{"formula": "tetragonal Ga2IrRuSr", "sg": "I-4m2", "case": "(100) surface plane, 10.6-Å-thick slab", "xc": "HSE03", "density of states within about 0.2 eV of the Fermi level [states/eV per atom]": 0.478}
{"formula": "tetragonal Zn3AgTi2", "sg": "P4/mmm", "xc": "r2SCAN meta-GGA", "elastic constant (C11) [GPa]": 193, "elastic constant (C12) [GPa]": 56.3, "elastic constant (C13) [GPa]": 88.3, "elastic constant (C33) [GPa]": 157, "elastic constant (C44) [GPa]": 83.1, "elastic constant (C66) [GPa]": 33.0}
{"formula": "C12H36Cl12O6S6Tc3", "sg": "P-1", "case": "at 3 GPa", "xc": "r2SCAN+rVV10", "lattice constant a [Å]": 8.236, "lattice constant b [Å]": 8.540, "lattice constant c [Å]": 12.62, "density [g/cm³]": 2.337, "mean distance to the nearest neighbour [Å]": 1.403, "shortest distance from Cl to its first shell of neighbours [Å]": 2.296, "measured": "C12H36Cl12O6S6Tc3 (P-1): a = 8.703, b = 8.968, c = 13.901 Å (200 K, X-ray diffraction, on the paper's own axes)"}
{"formula": "orthorhombic AlPd5Mn2", "sg": "Pbam", "xc": "r2SCAN meta-GGA", "volume [Å³ per atom]": 14.7}